Calculated properties

We ran r2SCAN meta-GGA on FeRhSb4 in P-1, #2 and found that its Fe 3d PDOS at E_F (states/eV/Fe atom) is 1.52, its Rh 4d PDOS at E_F (states/eV/Rh atom) is 0.21, its Sb 5s PDOS at E_F (states/eV/Sb atom) is 0.020 and its Sb 5p PDOS at E_F (states/eV/Sb atom) is 0.19.
When C14H12CdN6O6 in P21/c is calculated with r2SCAN+rVV10, the electron DOS effective mass is 8.9 m_0, the effective density of states in the conduction band at room temperature is 6.7e+20 cm^-3, the energy difference between the first and second conduction bands is 0.00 eV, the hole eff. mass is 8.4 m_0, the hole density-of-states effective mass is 11 m_0 and the N_V (300 K) is 8.8e+20 cm^-3.
When Tl2CdGeO4 in Pmn21, #31 is calculated with r2SCAN+rVV10, the E_hull is 20 meV per atom, the energy of cohesion is 4.01 eV per atom, the D_calc is 7.50 g/cm³ and the formation energy per atom including spin-orbit coupling is -1.290 eV per atom.
We ran r2SCAN meta-GGA on La4S7 in I-42m, #121 and found that its unscreened free-electron (Drude) plasma energy is 3.37 eV, its lowest unscreened intraband plasma energy over electric-field directions is 0.07 eV, its lowest plasmon energy ħω_pl is 1.58 eV, its photon-energy span of the clear window above the plasmon is 1.01 eV, its percentage of solar radiation absorbed by an opaque slab is 66 % and its luminous transmittance of a 10 nm thick film is 86 %.
When the (10-11) surface of Li2CeN2 in P-3m1 (10.7 Å film) is calculated with DFT (PBEsol), the CBM depth below vacuum is 2.0 eV.
We ran HSE06 hybrid DFT on Ta2O5 in Cmmm (-1% biaxial strain in the (001) plane) and found that its computed minimum vertical band gap is 4.184 eV. In experiments on unstrained Ta2O5 (Amm2), the band gap is 4.0 eV (powder, diffuse reflectance).
When Ba2LaAl2As4 in C2/m, #12 is calculated with r2SCAN+rVV10 (remark: metallic, and in good metals electrons carry most of the heat), the bulk/shear modulus ratio is 1.94, the compressional wave velocity is 3.97 km s⁻¹, the transverse acoustic velocity is 2.19 km s⁻¹, the average acoustic velocity is 2.44 km s⁻¹, the characteristic Debye temperature Θ is 241 K and the minimum lattice thermal conductivity κ_min is 0.51 W/m-K.
We ran r2SCAN meta-GGA on Sc2In2N in R-3m, #166 and found that its incompressibility is 91 GPa.
When PaCu4Al2 in I4/mmm is calculated with r2SCAN meta-GGA, the magnetization M is 0.0 Bohr magnetons per atom.
We ran PBEsol+DMFT on MoTi2Se3Te3 in P3m1 and found that its largest paramagnetic-state d-shell local moment at long times is 0.129 μB, its largest unscreened (instantaneous) d-shell local moment is 1.848 μB and its mass enhancement factor is 1.149.
When Pb2InTaO6 in C2/m, #12 is calculated with r2SCAN meta-GGA, the effective mass of holes in the b direction is 0.92 m_0, the hole effective mass at 3° from the normal to the bc plane is 1.3 m_0 and the hole effective mass m_h* at 3° from [001] is 2.8 m_0.
We ran r2SCAN with HSE06 band edges on Li on Sr's site in Sr2Sb2O2Se3 in C2/m (remark: By its imaginary polar vibration the perfect crystal would distort at 0 K, and these numbers are for the undistorted form) and found that its (0/-1) defect level above the top of the valence band is 0.00 eV and its (0/-1) defect level below the bottom of the conduction band is 1.16 eV.